DFT results

C10H8CoN6O4S2 (space group #2); r²SCAN+rVV10; Neel temperature 25 K; mean field temperature 58 K; Curie Weiss temperature -58 K; magnon bandwidth 10 meV
GaNbO6V (space group #102); r²SCAN+U; Neel temperature 10 K; mean field temperature 15 K; Curie Weiss temperature -10 K; magnon bandwidth 8.1 meV; fastest magnon speed 5.3 km/s; slowest magnon speed 2.2 km/s
NiNb2O6 (space group C2/m); r²SCAN+U (remark: Some of its fitted couplings may be false, so none of these values can be relied on); Neel temperature 25 K; mean field temperature 44 K; Curie Weiss temperature -32 K; magnon bandwidth 13 meV; fastest magnon speed 8.2 km/s; slowest magnon speed 1.2 km/s [experiment: NiNb2O6 (Pbcn): Néel temperature 5.7 K (give or take 0.3, by muon spin relaxation, on a powder)]
chromium(II) phosphate (space group #2); r²SCAN+U; Neel temperature 46 K; mean field temperature 170 K; Curie Weiss temperature -165 K; magnon bandwidth 25 meV; fastest magnon speed 6.4 km/s; slowest magnon speed 1.5 km/s